Within DFT-r2SCAN, orthorhombic Co$_{5}$Nb [#65] is found to have a net magnetic moment of 1.1 μB/atom. hexagonal C$_{4}$TiW$_{3}$ [#187] was studied in DFT-HSE06, where its net magnetic moment equals 0.1 μB/atom. Within DFT-r2SCAN, monoclinic Ca$_{2}$K$_{3}$O$_{6}$Rh [#12] is found to have a net magnetic moment of 0.0 μB/atom. Within r²SCANh, tetragonal La$_{4}$O$_{24}$Pb$_{4}$Ti$_{7}$ [#139] is found to have a net magnetic moment of 0.0 μB/atom. triclinic KBaP$_{3}$O$_{9}$·3H$_{2}$O [#2] was studied in r²SCAN0, where its net magnetic moment equals 0.0 μB/atom. monoclinic Al$_{3}$FeMn$_{2}$ [#12] was studied in DFT-r2SCAN, where its net magnetic moment equals 0.0 μB/atom. tetragonal Ag$_{3}$Hf$_{2}$Pd [#99] was studied in DFT-r2SCAN, where its net magnetic moment equals 0.0 μB/atom. tetragonal Cl$_{5}$I$_{2}$K$_{3}$Mn$_{2}$ [#139] was studied in r²SCAN+U+rVV10, where its net magnetic moment equals 0.0 μB/atom. Within DFT-r2SCAN, hexagonal Al$_{3}$Co$_{2}$PdZr$_{3}$ [#189] is found to have a net magnetic moment of 0.0 μB/atom. tetragonal CoFe$_{3}$ [#123] was studied in DFT-r2SCAN, where its net magnetic moment equals 2.4 μB/atom. As measured, Fe0.75Co0.25 (alloy, Im-3m) has a saturation moment per atom of 2.45 μB (magnetization). Within AM05, RuCrSb2 [Pmc21] (spins 90° spiral) is found to have a net magnetic moment of 0.0 μB/atom. Within optB86b-vdW, orthorhombic CrNi$_{3}$ [#47] (+1.5% biaxial strain in the (001) plane, other dimensions held) is found to have a net magnetic moment of 0.0 μB/atom. hexagonal N$_{4}$Si$_{2}$W [#187] was studied in DFT-r2SCAN, where its net magnetic moment equals 0.0 μB/atom. Within DFT-r2SCAN, monoclinic Ca$_{2}$N$_{4}$PaPu [#10] is found to have a net magnetic moment of 0.6 μB/atom. Within r²SCAN+U, monoclinic O$_{6}$ScSr$_{2}$U [#14] is found to have a net magnetic moment of 0.1 μB/atom. Mn3Ga4 [R-3m] was studied in DFT-HSE06, where its net magnetic moment equals 1.5 μB/atom. Within TM, tetragonal InMn [#123] is found to have a net magnetic moment of 1.4 μB/atom. Within DFT-r2SCAN, 1T-LiTiS2 [P-3m1] (remark: the magnetic order is undecided) is found to have a net magnetic moment of 0.2 μB/atom. Within DFT-r2SCAN, Sr3Mn2WO9 [P-3m1] is found to have a net magnetic moment of 0.5 μB/atom. Within DFT-r2SCAN, cubic C$_{6}$CoMn$_{22}$ [#225] is found to have a net magnetic moment of 0.0 μB/atom. Within DFT-r2SCAN, orthorhombic Al$_{6}$Fe$_{6}$Tm [#71] (remark: 4f moments left out; the magnetic order is undecided) is found to have a net magnetic moment of 0.9 μB/atom. Within DFT-r2SCAN, Ba2AlRuO6 [Fm-3m] is found to have a net magnetic moment of 0.0 μB/atom. Y8Cu3Si3S21 [P21] was studied in DFT-r2SCAN, where its net magnetic moment equals 0.0 μB/atom. Within DFT-r2SCAN, tetragonal AlFe$_{3}$Ni$_{4}$ [#139] is found to have a net magnetic moment of 1.4 μB/atom. Within DFT-r2SCAN, orthorhombic CuNi [#65] is found to have a net magnetic moment of 0.0 μB/atom. Within DFT-r2SCAN, Al1 Cr1 H6 K1 [#187] is found to have a net magnetic moment of 0.0 μB/atom. Within WC, MnBeGeSiAs4 [I-4] is found to have a net magnetic moment of 0.6 μB/atom. rhombohedral Ba$_{8}$IrSr$_{6}$ [#148] was studied in DFT-r2SCAN, where its net magnetic moment equals 0.1 μB/atom. Within r²SCAN+U, monoclinic NiO$_{6}$V$_{2}$ [#14] is found to have a net magnetic moment of 0.0 μB/atom. ZrTi3Zn8 [P3m1] was studied in DFT-r2SCAN, where its net magnetic moment equals 0.4 μB/atom. Within DFT-HSE06, triclinic BaLa$_{7}$O$_{48}$Y$_{24}$ [#2] (remark: the magnetic order is undecided) is found to have a net magnetic moment of 0.0 μB/atom. monoclinic AlCuHg$_{3}$O$_{5}$ [#14] was studied in r²SCAN+rVV10, where its net magnetic moment equals 0.0 μB/atom.